Computed values

NaMgCrF6 (space group P-31c) by r2SCAN+U → volume 12.4 Å³/atom
CsCuBr₃ (space group C222₁) by r2SCAN+rVV10 → volume 29.8 Å³/atom; vs experiment: volume 30.98 Å³/atom (diffraction)
Ba2Li3Ge (space group R-3m) by GGA-PBEsol → volume 27.0 Å³/atom
CuInF₄ (space group P-43m), P = 4 GPa by GGA-PBEsol → volume 15.5 Å³/atom